La2OC2N4 [C2/c]; r2SCAN+rVV10; V/N 13.7 Å3/atom; vs expt.: volume = 13.86 Å³/atom (diffraction)
Ba4N2IBr [R-3m]; r2SCAN+rVV10; V/N 30.0 Å3/atom
Hf3GeO8 [Pmmm]; PET-OMat-S (machine-learned potential); V/N 12.1 Å3/atom
Au2Sr2PAs [P-6m2], -1.2% uniaxial strain along [11-20]; DFT (r2SCAN); V/N 23.9 Å3/atom